Simulation summary

Task: estimate the PET-OMat-S (machine-learned potential) result for CsAu3S2 (space group P-3m1).
Answer: heat of formation -0.54 eV atom⁻¹

Q: What does PBEsol give for wurtzite indium phosphide?
A: The Voigt–Reuss–Hill shear modulus is 31.91 GPa, the Young's modulus E in the Hill approximation is 82.55 GPa, the elastic stiffness constant C11 is 112.9 GPa, the elastic stiffness constant C12 is 48.92 GPa and the elastic stiffness constant C13 is 36.59 GPa.
In experiments on InP (F-43m), the shear modulus is 34.3 GPa (isotropic average of measured elastic constants) and the Young's modulus is 89 GPa.

Task: estimate the PBEsol with the coupling to phonons result for Ca3GeN (space group Pm-3m).
Answer: linear specific heat coefficient 15.57 mJ/(mol K²)

Task: estimate the PBE+D3(BJ) result for a sheet of ScGaS3 (two layers, parallel, S over Ga).
Answer: bilayer E_bind per unit area 0.342 J m-2

Q: What does HSE06 give for K2CuNbSe4 (space group Fddd)?
A: The computed direct band gap is 2.68 eV.

Q: What does r²SCAN+rVV10 give for rock-salt LaTe (space group Fm-3m)?
A: The volume is 33.7 A^3/atom.
In experiments on LaTe (Fm-3m), the volume is 32.91 Å³/atom (diffraction).

Task: estimate the r2SCAN result for AgLi2B2 (space group P-3m1, #164).
Answer: magnetic moment per atom 0.00 μB/atom

Q: What does PBEsol give for Al3P2Sb (space group P3m1, #156)?
A: The lowest optical phonon frequency at Γ (imaginary shown as negative) is 58.34 cm^-1, the average lattice thermal conductivity at 300 K is 25.40 W/(m K), the κL perpendicular to c at 300 K is 31.28 W/(m K), the lattice contribution to the c-axis thermal conductivity at 300 K is 13.64 W/(m K) and the mean phonon thermal conductivity κph at 300 K, excluding phonon-isotope scattering is 25.63 W/(m K).

Q: What does AM05 give for delafossite LaCuO2 (space group R-3m, #166)?
A: The CBM effective mass is 0.71 m_e.

Q: What does r²SCAN+U give for TlNiO3 (thallium nickelate) (space group R3, #146)?
A: The calculated density is 9.50 g/cm^3 and the signed distance to the hull of all other phases (positive above) is 60 meV per atom.

Q: What does r2SCAN give for the (0001) surface of trigonal Te (space group P3221) (21.9 Å film)?
A: The WF is 4.87 eV.
When Te (A8, P3121) is measured, the work function is 4.76 eV (photoelectric).

Q: What does r²SCAN+rVV10 give for K2SnO3 (space group Cmc21)?
A: The calculated density is 3.94 g/cm^3, the signed distance to the hull of all other phases (positive above) is 16 meV per atom and the cohesive energy is 4.14 eV atom⁻¹.
Experiment gives K2SnO3 (Pnma) a density of 3.83 g/cm³ (X-ray density, X-ray diffraction).